DFT results

Measurements on CdTe (F-43m) find a highest zone-centre phonon of 141 cm⁻¹ (Raman scattering). GGA-PBEsol predicts that sphalerite-type CdTe (remark: without LO-TO splitting) has a top zone-centre optical mode of 142 cm⁻¹.
HSE predicts that trigonal YMgRh2Ge2 (space group P-3m1) (remark: without LO-TO splitting) has a top zone-centre optical mode of 337 cm⁻¹.
r²SCAN gives orthorhombic In2AlN3 (space group Cmc21) (remark: without LO-TO splitting) a top zone-centre optical mode of 696 cm⁻¹.
GGA-PBEsol gives monoclinic FrGaS2 (space group C2/c) (remark: without LO-TO splitting) a top zone-centre optical mode of 383 cm⁻¹.